Simulation summary

Q: What does HSE06+SOC give for holes in monoclinic Bi₃SbTe₆ (space group No. 11)?
A: The Seebeck coefficient at 900 K (doping 1e+20 per cm³) is 255 μV/K and the Seebeck coefficient at 900 K (doping 1e+21 per cm³) is 111 μV/K.

Q: What does r²SCAN+SOC give for monoclinic Sn₅SeS₄ (space group No. 12) (remark: The undoped crystal's own electrons and holes change the coefficient by 10 μV/K or more up to 10¹⁹ per cm³ at 300 K, up to 10²⁰ at 600 K and up to 10²⁰ at 900 K, and the second set's often at heavier doping and lower temperature too. Those values, of which some even have their sign reversed, hang on the gap, and on giving electrons and holes the same relaxation time. r2SCAN usually makes a gap too narrow. HSE06 gives these bands a gap of 0.13 eV)?
A: The undoped Seebeck coefficient with scattering by density of states (300 K) is -20 μV/K, the undoped Seebeck coefficient with scattering by density of states (600 K) is -2 μV/K and the undoped Seebeck coefficient with scattering by density of states (900 K) is 6 μV/K.

Q: What does PBE0 give for cubic Mn₃Si (space group No. 225)?
A: The lattice constant a is 6.187 Å.
In experiments on it, a = 5.722 Å (cubic DO3 (ordered Fe3Al type), powder X-ray diffraction).

Q: What does r²SCAN give for HfZr2FeCu2Al3 (space group Amm2)?
A: The mean Bader basin volume (Hf) is 15.3 Å³, the mean Bader basin volume (Zr) is 15.1 Å³, the mean Bader basin volume (Fe) is 24.6 Å³, the mean Bader basin volume (Cu) is 22.1 Å³ and the mean Bader basin volume (Al) is 10.9 Å³.

Q: What does r²SCAN+rVV10 give for HfO₂ (001) (Pbca)/cubic BaSe (100), fit 2?
A: The work of separation is 0.912 J/m², the shortest distance across is 2.53 Å and the interface dipole is 1.96 eV.

Q: What does HSE06 give for Y on In's site in amorphous InGaZnO4 (mean over sites) (remark: this method missed its lab check; a learned potential made the glass)?
A: The vertical level above valence band (charge +1 to 0) is 2.20 eV and the vertical level below conduction band (charge +1 to 0) is 0.52 eV.

Task: estimate the r²SCAN+SOC result for holes in NaTl-type LiGa (remark: The undoped crystal's own electrons and holes change the coefficient by 10 μV/K or more up to 10²⁰ per cm³ at 300 K, up to 10²⁰ at 600 K and up to 10²⁰ at 900 K, and the second set's often at heavier doping and lower temperature too. Those values, of which some even have their sign reversed, hang on the overlap, and on giving electrons and holes the same relaxation time. r2SCAN can close a real gap. HSE06 gives these bands no gap).
Answer: Seebeck coefficient at 300 K (doping 1e+18 per cm³) -10 μV/K, Seebeck coefficient at 300 K (doping 1e+19 per cm³) -9 μV/K, Seebeck coefficient at 300 K (doping 1e+20 per cm³) -2 μV/K and Seebeck coefficient at 300 K (doping 1e+21 per cm³) 12 μV/K

Task: estimate the r²SCAN+U result for FeSO4 (space group Pnma).
Answer: energy above hull 0.0 meV/atom and density 3.53 g/cm³
As measured, FeSO4 (orthorhombic) has a density of 3.65 g/cm³ (298 K).

Q: What does r²SCAN+U give for a chemically disordered alloy of GdFe₀.₂₅V₀.₇₅O₃ (space group No. 62)?
A: The mixing energy is 3.7 meV/atom, the interaction parameter is 0.098 eV per shared site, the net spin moment is 0.00 μB/atom, the density is 7.41 g/cm³ and the volume above Vegard's law is 0.0 %.

Task: estimate the r²SCAN result for cubic BaSnO₃ (space group No. 221) (at 300 K).
Answer: median free path (heat carriers) 16 nm, median speed (heat carriers) 3.3 km/s and median lifetime (heat carriers) 6.6 ps

Task: estimate the r²SCAN+rVV10 result for tetragonal SrAg₂SeS (space group No. 108).
Answer: electron density of states mass 0.24 m_e, effective density of conduction states at 300 K 2.9e+18 per cm³, distance to the next conduction band 0.79 eV, hole mass 0.89 m_e, hole density of states mass 5.3 m_e and effective density of valence states at 300 K 3.1e+20 per cm³

Task: estimate the PET-MAD-S 1.6 (machine-learned potential) result for tetragonal Mg₂ZnSeTe₂ (space group No. 119).
Answer: elastic constant C44 25.15 GPa, Poisson's ratio (Hill average) 0.315, longitudinal speed of sound in a polycrystal 3.999 km/s, transverse speed of sound in a polycrystal 2.078 km/s and elastic Debye temperature 224.2 K

Task: estimate the r²SCAN+SOC result for trigonal BaCrIO₆ (space group No. 149).
Answer: magnetic anisotropy constant 0.086 MJ/m³ and magnetic anisotropy energy 0.072 meV per magnetic atom

Q: What does rVV10 give for orthorhombic B₄P₃N (space group No. 44)?
A: The mean electron effective mass is 0.40 m_e.

Q: What does r²SCAN+rVV10 give for the (010) surface plane of monoclinic KHO (space group No. 14) (7.9 Å film)?
A: The surface ionization energy is 4.25 eV.

Task: estimate the HSE06 result for tetragonal Pb₆SnSe₇ (space group No. 139).
Answer: mean electron effective mass 0.14 m_e

Task: estimate the r²SCAN result for YRhAs (space group Pnma).
Answer: mean Bader charge (Y) 1.68 e, mean Bader charge (Rh) -0.75 e and mean Bader charge (As) -0.93 e

Q: What does r²SCAN give for trigonal Mg₂CdO₃ (space group No. 164)?
A: The formation energy is -2.35 eV/atom.

Task: estimate the r²SCAN result for tetragonal SrSc₂Ni₃ (space group No. 123).
Answer: absorption of a small sphere in water (400 to 700 nm) 24 μm²/μm³ and absorption of a small sphere in water (700 to 1350 nm) 6.8 μm²/μm³

Q: What does r²SCAN+rVV10 give for monoclinic TaTe₂ (201̄)/D0a Cu₃Al (001)?
A: The work of separation is 0.82 J/m², the shortest distance across is 2.56 Å and the contact potential is 0.13 eV.

Q: What does r²SCAN give for orthorhombic CaPtOF₂ (space group No. 47)?
A: The density is 7.14 g/cm³, the energy above competing phases is 95 meV/atom, the cohesive energy is 5.13 eV/atom and the states at Fermi level is 0.11 per eV per atom.

Task: estimate the r²SCAN result for monoclinic Ti₈VBi₂ (space group No. 12) (remark: metallic, and in good metals electrons carry most of the heat).
Answer: bulk over shear modulus 1.99, longitudinal sound speed 4.77 km/s, transverse sound speed 2.62 km/s, mean sound speed 2.92 km/s, Debye temperature 329 K and minimum lattice thermal conductivity 0.80 W/(m K)

Q: What does r²SCAN give for orthorhombic WMnB (space group No. 51) (remark: metallic, and in good metals electrons carry most of the heat)?
A: The bulk over shear modulus is 1.44, the longitudinal sound speed is 6.36 km/s, the transverse sound speed is 3.82 km/s, the mean sound speed is 4.23 km/s, the Debye temperature is 572 K and the minimum lattice thermal conductivity is 1.6 W/(m K).

Task: estimate the r²SCAN result for Zr2CTe (space group R3m).
Answer: states at the Fermi level per eV per atom of its element (Zr 4d) 0.29, states at the Fermi level per eV per atom of its element (C 2p) 0.044, states at the Fermi level per eV per atom of its element (Te 5s) 0.007 and states at the Fermi level per eV per atom of its element (Te 5p) 0.028